Simulation summary

formula	space group	case	theory	remark	result	lab value
ErBi<sub>2</sub>O<sub>4</sub>Br	P4/mmm	at 300 K	r2SCAN meta-GGA	-	ω at 50% κ<sub>ph</sub> accumulation 58 1/cm; ω at 90% κ<sub>ph</sub> accumulation 294 1/cm	-
Ba<sub>2</sub>MgHfSe<sub>5</sub>	Cmc2<sub>1</sub>	-	r2SCAN+rVV10	-	electron effective mass for density of states calculations 0.83 m₀; CB effective density of states at 300 K 1.9e+19 cm⁻³; E<sub>CB2</sub> − E<sub>CB1</sub> 0.19 eV; hole effective mass m<sub>p</sub>* 1.4 m₀; density of states effective mass of holes 1.5 m₀; effective density of states in the valence band at 300 K 4.7e+19 cm⁻³	-
La4Si2O7Se3	I41/amd	La vacancy, site 16h at 0 0.01 0.33	r2SCAN with HSE06 band edges	further charges may be stable	number of unpaired electrons per defect of charge +1 0.00; number of unpaired electrons per defect of charge -2 1; number of unpaired electrons per defect of charge -3 0.00	-
ordered La<sub>2</sub>Sn<sub>0.5</sub>Ge<sub>0.5</sub>Te	P2/m	-	r2SCAN+rVV10	-	La 5d partial density of states at the Fermi level per eV per La atom 0.11; La 4f partial density of states at the Fermi level per eV per La atom 0.023; Sn 5s partial density of states at the Fermi level per eV per Sn atom 0.00; Sn 5p partial density of states at the Fermi level per eV per Sn atom 0.21; Ge 4s partial density of states at the Fermi level per eV per Ge atom 0.00; Ge 4p partial density of states at the Fermi level per eV per Ge atom 0.12	-
RbCu<sub>2</sub>I<sub>3</sub>	Cmcm	-	r2SCAN+rVV10	-	magnetization M 0.00 μ_B/atom	-
ZrRu6AlC2	P4/mmm	-	r2SCAN meta-GGA	-	bulk modulus B 274 GPa	-
W<sub>4</sub>Os<sub>8</sub>GaSn<sub>3</sub>	I4/mmm	-	PET-OMAD-S (machine-learned potential)	-	Debye temperature from elastic constants 322.4 K	-
YBiV2O8	I-4m2	(100) surface, 3.6 Å film	HSE06 hybrid DFT	-	computed lowest direct bandgap 4.745 eV	bulk Bi0.5Y0.5VO4 (alloy, I41/amd): band gap = 2.7 eV (diffuse reflectance onset)
MgCa<sub>2</sub>F<sub>6</sub>	P-31m	-1.5% uniaxial strain along [0001]	r2SCAN meta-GGA	-	lowest zone-centre optic mode frequency (negative when imaginary) -81.83 1/cm; orientationally averaged electronic relative permittivity ε<sub>r</sub>,∞ 2.081; directionally averaged long-wavelength refractive index 1.442; birefringence (n<sub>e</sub> − n<sub>o</sub>) -0.042	-
In<sub>2</sub>AlF<sub>9</sub>	P321	-	r2SCAN meta-GGA	signs depend on the cell's orientation	piezoelectric modulus e<sub>11</sub> -0.28 C m⁻²; piezoelectric modulus e<sub>14</sub> 0.19 C m⁻²	-
CrFe<sub>5</sub>	Cmmm	-	r2SCAN meta-GGA	-	Re ε<sub>r</sub> at 633 nm wavelength 0.63; imaginary permittivity ε″ at 633 nm 30	-
Ba7In2Se6F8	C2/m	-	r2SCAN meta-GGA	without LO-TO splitting	ω<sub>max</sub>(Γ) 311 1/cm	-